Comparing methods with experiment: band gap

cubic perovskite CsSnCl3. Calculations give 1.61 eV with GW (G0W0 from LDA), 1.95 eV with PBE0, 0.24 eV with LDA, 0.69 eV with PBE and 0.55 eV with PBEsol. Experiment gives 2.83 eV (cubic perovskite, powder, 300 K, UV-visible diffuse reflectance).

Ba2InO3F (P4/nmm). Calculations give 4.17 eV with GW (G0W0 from HSE06), 4.23 eV with GW (G0W0 from r²SCAN), 3.62 eV with HSE06, 2.11 eV with LDA and 2.26 eV with PBEsol. In the lab it is 4.28 eV (powder, diffuse reflectance).

Co2CrAl (Fm-3m). Calculations give 0.00 eV with r2SCAN, 0.00 eV with LDA, 0.00 eV with optB88-vdW, 0.00 eV with PBEsol and 0.00 eV with HSE06. In the lab it is 0 eV (L2_1, metallic, no gap).

CsCuHfSe3 (Cmcm). Calculations give 1.45 eV with an optimally tuned hybrid with spin-orbit coupling, 0.39 eV with PBE, 0.61 eV with r²SCAN+rVV10, 1.15 eV with HSE06 and 0.64 eV with r2SCAN. Experiment gives 1.2 eV (powder, diffuse reflectance).

CuAl2-type AgIn2. Calculations give 0.00 eV with LDA, 0.00 eV with HISS+SOC, 0.00 eV with TM, 0.00 eV with HSE06 and 0.00 eV with PBE. Experiment gives 0 eV (C16, a metal, no gap).

CaC6 (R-3m). Calculations give 0.00 eV with HSE06, 0.00 eV with LDA, 0.00 eV with vdW-DF3-opt1, 0.00 eV with r2SCAN and 0.00 eV with PBEsol. Measurements give 0 eV (a metal, no gap).

rhombohedral SbI3. Calculations give 1.96 eV with PBEsol, 1.91 eV with LDA, 2.29 eV with r2SCAN, 2.14 eV with PBE and 3.74 eV with PBE0. In the lab it is 2.1 eV (single crystal, 295 K, optical absorption).

Ni2Mo3O8 (P63mc). Calculations give 2.79 eV with HSE06, 1.30 eV with r2SCAN, 0.33 eV with PBEsol-1/2, on the r²SCAN+U structure, 0.00 eV with PBEsol and 0.00 eV with LDA. Measurements give 1.7 eV (polar hexagonal A2Mo3O8 (kamiokite type), single crystal, optical transmittance).

CoTeO4 (P21/c). Calculations give 1.25 eV with r²SCAN+U, 0.35 eV with r2SCAN, 0.34 eV with r²SCAN+rVV10, 2.01 eV with HSE06 and 1.23 eV with r²SCAN+U+rVV10. Measurements give 2.42 eV (dirutile-type monoclinic, optical absorption spectroscopy).

UIrGa (P-62m). Calculations give 0.00 eV with r2SCAN. In the lab it is 0 eV (ZrNiAl type, a metal, no gap).

tetragonal AgGaS2. Calculations give 2.91 eV with PBE0, 0.92 eV with PBE, 2.25 eV with HSE06, 0.93 eV with PBEsol and 2.35 eV with GW (G0W0 from r²SCAN). Experiment gives 2.56 eV, 2.73 eV, 2.55 eV (chalcopyrite) and 2.7 eV.

Ruddlesden–Popper Gd2Ti2O5S2. Calculations give 1.98 eV with HSE06 and 1.16 eV with r2SCAN. Measurements give 2.1 eV (optical gap) and 1.88 eV (powder, diffuse reflectance edge).